Calculated properties

We ran r2SCAN on Sr2Rh4Ge3Sb (P-4m2) and found that its permittivity at 633 nm (ε1) is -7.2 and its permittivity at 633 nm (ε2) is 11.

When Pd4AuIn (C2/m) (under 6 GPa) is calculated with PET-MAD-S 1.6 (machine-learned potential), the lowest optical phonon at the zone centre (negative if imaginary) is 100.9 cm⁻¹.

When YHf2 (R-3m) is calculated with optPBE-vdW, the volume is 25.2 Å³ per atom.

When Al on Si's site next to Si on Hf's site in HfSiO4 (I41/amd) is calculated with HSE06 (remark: Al_Si–Si_Hf can rearrange into a lower defect; the host may rearrange around Al_Si–Si_Hf(+2); shallow levels aren't counted), the highest stable charge is 2 e.

We ran r2SCAN on TmPtAl (Pnma) and found that its interband ε2 (0.5 eV) is 38, its interband ε2 (0.75 eV) is 43, its interband ε2 (1 eV) is 42, its interband ε2 (1.25 eV) is 35, its interband ε2 (1.5 eV) is 23 and its interband ε2 (2 eV) is 15.

We ran r2SCAN+rVV10 on P42/mnm CrO2(110) on Fm-3m PbS(100) (remark: this method failed a lab check: work of separation) and found that its work of separation is 0.65 J/m².

When CsAsSe3 (P21) is calculated with r2SCAN+rVV10, the bulk modulus is 17 GPa.

We ran r2SCAN on Ba4In5 (P6_3/mmc) and found that its plasma frequency is 1.34 eV, its rms Fermi velocity is 2.61 ×10⁵ m/s, its resistivity times mean free path is 77.6 ×10⁻¹⁶ Ω m², its lowest plasma frequency is 1.34 eV, its highest plasma frequency is 1.36 eV and its resistivity times mean free path along best axis is 75.9 ×10⁻¹⁶ Ω m².

We ran r2SCAN+rVV10 on GeSe (germanium selenide) (R-3m) (T/K = 300) and found that its frequency below which heat is carried (50%) is 50 cm-1 and its frequency below which heat is carried (90%) is 104 cm-1.

We ran HSE06 on NaPb2InCl8 (P2/m) and found that its computed band gap is 3.63 eV.

When Zn2ZrTiN4 (P2/m) is calculated with PBEsol, the elastic Debye temperature is 470.1 K.

We ran r2SCAN on RbC6O2Br4 (P2_12_12_1) and found that its electrons per atom (filled shells, Rb 4p) is 6.0, its band centre from the valence band top (filled shells, Rb 4p) is -10.31 eV, its electrons per atom (filled shells, C 2p) is 2.4, its band centre from the valence band top (filled shells, C 2p) is -6.12 eV, its electrons per atom (filled shells, O 2p) is 4.7 and its band centre from the valence band top (filled shells, O 2p) is -4.06 eV.

We ran r2SCAN on beta-lithium aluminate and found that its lattice thermal conductivity along a at 300 K by the Boltzmann equation in r2SCAN is 25.76 W/(m K), its lattice thermal conductivity along b at 300 K by the Boltzmann equation in r2SCAN is 24.91 W/(m K), its lattice thermal conductivity along c at 300 K by the Boltzmann equation in r2SCAN is 27.36 W/(m K), its free path beyond which half of the heat is carried at 300 K by the Boltzmann equation in r2SCAN is 53.6 nm, its mean lattice thermal conductivity with one isotope of each element at 300 K by the Boltzmann equation in r2SCAN is 26.44 W/(m K) and its share of the heat-carrying phonons' scattering that is by four-phonon collisions at 300 K by the Boltzmann equation in r2SCAN is 4.3 %. In experiments on LiAlO2 (P41212), the thermal conductivity is 13.5 W/(m K) (300 K, experimental value quoted from Ortiz et al.).

When CsPt(SO4)2 (P-1) (T/K = 300) is calculated with r2SCAN, the lattice thermal conductivity within one 100 nm grain (a) is 2.4 W/(m K), the lattice thermal conductivity within one 100 nm grain (b) is 0.55 W/(m K) and the lattice thermal conductivity within one 100 nm grain (c) is 0.87 W/(m K).

When SrCo2(HAsO4)(AsO4)(OH)·H2O (P2_1/c) is calculated with r2SCAN+U, the hole mass (along b) is 23 m_e.

When Ta2Mo (P4/mmm) is calculated with r2SCAN, the colour CIELAB (L*) is 77, the colour CIELAB (a*) is 4, the colour CIELAB (b*) is 2 and the colour CIELAB (C*) is 4.

When FeIn2S4 (iron indium sulfide) (I-4) (-0.5% biaxial strain parallel to (110)) is calculated with PBEsol, the computed band gap is 0.00 eV. In the lab, unstrained FeIn2S4 (alloy, Fd-3m) shows a band gap of 1.46 eV (20 K, optical transmission).

We ran PBEsol on Ba2RuZnO6 (Fm-3m) (+1% uniaxial strain along [111]) (remark: not the ground state) and found that its lowest optical phonon at the zone centre (negative if imaginary) is 111.3 cm⁻¹.

When K3AuS2 (R32) is calculated with PBEsol, the computed band gap is 1.49 eV.

We ran r2SCAN on Cs2SnF6 (cesium hexafluorostannate) (P-3m1) and found that its density is 4.777 g/cm³, its mean distance to the nearest neighbour is 2.234 Å, its lattice constant a is 6.326 Å and its lattice constant c is 5.000 Å.

When TlCu2BrCl2 (P2_1/m) is calculated with HSE06, the computed band gap is 3.23 eV.

We ran r2SCAN on ZnInON (Pmc2_1) (T/K = 600) and found that its median free path (heat carriers) is 45 nm, its median speed (heat carriers) is 2.5 km/s and its median lifetime (heat carriers) is 15 ps.

We ran r2SCAN on Sr2Ir3ZnSi4 (P-4m2) and found that its states at the Fermi level is 0.56 per eV per atom.

We ran PBEsol on InGa2BSb4 (R3m) and found that its volume is 27.2 Å³ per atom.